Computed values

- (NH4)2BeF4 (space group Pnma): r2SCAN+rVV10 average Bader volume of N 15.0 Å3, average Bader volume of H 2.4 Å3, average Bader volume of Be 1.3 Å3, average Bader volume of F 15.7 Å3
- SrKCsI4 (space group I4mm): r2SCAN shifted to the HSE06 gap + SOC n(0) 1.74, ion-clamped dielectric constant 3.03, refractive index n (λ = 589 nm) 1.79, zero-frequency electronic birefringence Δn(0) 0.014, birefringence Δn at 589 nm 0.015, Abbe number Vd 22
- CaCrTiP3O12 (space group R3c): r2SCAN+U incompressibility 140 GPa
- Al2GaAs3 (space group Cc), Ga vacancy, defect formation energy minimized over growth conditions: r2SCAN with HSE06 band edges E_form at the VBM (q = +1) 2.66 eV, E_form at the VBM (q = -1) 3.92 eV, E_form at the VBM (q = -2) 4.68 eV, E_form at the VBM (q = -3) 5.97 eV
- CaMgAg4In2 (space group R-3m): r²SCAN imaginary part of the interband dielectric function at 0.5 eV 61, imaginary part of the interband dielectric function at 0.75 eV 29, imaginary part of the interband dielectric function at 1 eV 22, imaginary part of the interband dielectric function at 1.25 eV 25, imaginary part of the interband dielectric function at 1.5 eV 22, imaginary part of the interband dielectric function at 2 eV 20
- Sb2O3 (space group Pccn), Eu substitutional on Sb: r2SCAN with HSE06 band edges (remark: further charges may be stable) ZPL (e⁻ capture at q = 0) 1.68 eV, Franck–Condon relaxation energy on electron trapping by the 0 charge state 0.57 eV, ⟨ħω⟩ (e⁻ capture, initial q = 0) 49 meV, Huang–Rhys factor (lower bound) for electron capture in the 0 charge state 11.7, classical electron capture barrier for charge state 0 0.53 eV, PL peak position for radiative electron capture by the 0 charge state 1.10 eV
- In3BiS4 (space group Cc), H interstitial: HSE06 donor level (+1/0) above Ev 1.19 eV, donor level (+1/0) below Ec 0.01 eV
- LaCr2Si2C (space group P4/mmm): PBEsol (remark: the magnetic order is undecided) net magnetic moment μ 0.08 μ_B/atom
- Ti9MgLi2O20 (space group Pm): r²SCAN average Bader charge of Li 0.91 e, average Bader charge of Mg 1.77 e, average Bader charge of Ti 2.34 e, average Bader charge of O -1.23 e
- tetragonal Nb5Ge3, (101) facet, terminated by a half layer of Ge, with Nb beneath: r²SCAN work function 4.12 eV
- ordered ZnS0.4Se0.6 (space group Imm2), ε_[010] = -2.4%, uniaxial: PBEsol wavenumber of the lowest-lying optical phonon at the Brillouin zone centre (negative if imaginary) 51.95 cm^-1, orientationally averaged electronic relative permittivity εr,∞ 6.876, directionally averaged long-wavelength refractive index 2.622
- GeAsSeS glass (atomic ratio Ge:As:Se:S = 28:10:53:9): r²SCAN (remark: a learned potential made the glass) low-frequency dielectric constant 9.665
- crystalline Hf3TaC4/HfSiO4 interface, with 7 interfacial O atoms per nm²: r²SCAN (remark: a learned potential made the glass; this method failed its lab check) effective work function of the metal on the dielectric 3.974 eV
- ordered Mg0.125Hg0.125Zn0.75S0.5Se0.5 (space group Fmm2): HSE06 average nearest-neighbor distance around Mg (CN = 4) 2.498 Å
- AgAs2O6 (space group C2/c): r2SCAN shifted to the HSE06 gap b-axis refractive index at 589 nm 2.55, refractive index (589 nm, 4° from c) 2.62, n(589 nm) nearly ⊥ bc 2.84
- tetragonal zircon BiVO4 (space group I41/amd): r2SCAN+rVV10 atomic volume 14.2 Å³ per atom [measured: volume 14.63 Å³/atom (diffraction)]
- takedaite (Ca3B2O6): an estimate of Ce³⁺'s light (r2SCAN+U ΔSCF and a learned potential's force constants, scaled to measurement) estimated Ce³⁺ 5d→4f emission energy 3.22 eV
- Np3TlNa2Te6 (space group C2/m), 237Np Mössbauer effect: r2SCAN+rVV10 average isomer shift relative to NpAl2 24 mm/s
- AuAg4Pt (space group P4/mmm): r²SCAN partial DOS of Pt 5d states at EF per eV and Pt atom 0.48, partial DOS of Ag 4d states at EF per eV and Ag atom 0.054, partial DOS of Au 5d states at EF per eV and Au atom 0.072
- CsGaH4 (space group Pnma): r²SCAN E_form -0.28 eV atom⁻¹
- PuSeF (space group P21/m): r²SCAN average Bader volume of Pu 20.4 Å3, average Bader volume of Se 38.4 Å3, average Bader volume of F 14.5 Å3
- La2SiBr2 (space group P-3m1): r2SCAN+rVV10 E_hull 21 meV atom⁻¹, E_coh 4.88 eV atom⁻¹, mass per unit volume 4.66 g/cm³
- ordered Cs1.5K0.5SeO3 (space group P-3m1): r²SCAN average Bader volume of Cs 36.7 Å3, average Bader volume of K 19.1 Å3, average Bader volume of Se 21.7 Å3, average Bader volume of O 17.8 Å3
- Ni2Mn3O8 (space group C2/m), (110) surface, ending in O over O and Ni, from the bulk band edges: HSE06 surface EA 4.64 eV
- Mg2Ag7Sn2Sb (space group Cmmm): r²SCAN Fermi-level density of states 0.31 per eV per atom
- InLa3O6 (space group Cmc21), at a temperature of 300 K: r²SCAN grain-interior phonon thermal conductivity parallel to a at 100 nm grain size 2.1 W m-1 K-1, grain-interior phonon thermal conductivity parallel to b at 100 nm grain size 1.9 W m-1 K-1, lattice thermal conductivity along the c axis within a single 100 nm grain 2.7 W m-1 K-1
- Ga4YLaCa2Si3Ge (space group Cm): r²SCAN average nearest-neighbor distance around Si (CN = 3) 2.416 Å, average nearest-neighbor distance around Ge (CN = 3) 2.467 Å
- ordered Ga1.5Al0.5AsBi (space group Cmm2), fixed Ga3AlAs2Sb2 cell: WC density of states N(E) averaged over approximately EF ± 0.2 eV 0.027 states/eV per atom
- Al4In2As3P3 (space group P3m1), -0.75% (0001) biaxial strain: r²SCAN conduction-band effective mass 0.34 m_0
- ordered Ba0.5Sr0.5AgIn (space group P-3m1): r²SCAN distance between the nearest silver and indium atoms 2.84 Å, distance between the nearest strontium and silver atoms 3.44 Å, distance between the nearest barium and indium atoms 3.71 Å
- monolayer WS2 on TiTe2: r2SCAN+rVV10 ideal work of separation (unrelaxed) 0.272 J/m^2, interfacial separation d_int 3.564 Å, contact work function 5.027 eV, vacuum level shift on adding the 2D layer -0.036 eV
- ZnNiLa (space group C2/m): r²SCAN plasma energy ħω_p 3.26 eV, rms electron group velocity at EF 3.63 ×10⁵ m/s, ρλ 18.4 ×10⁻¹⁶ Ω m², minimum plasma frequency 2.83 eV, highest plasma frequency ωp in any direction 3.52 eV, electrical resistivity times electron mean free path (ρ·λ) for transport along the best axis 16.9 ×10⁻¹⁶ Ω m²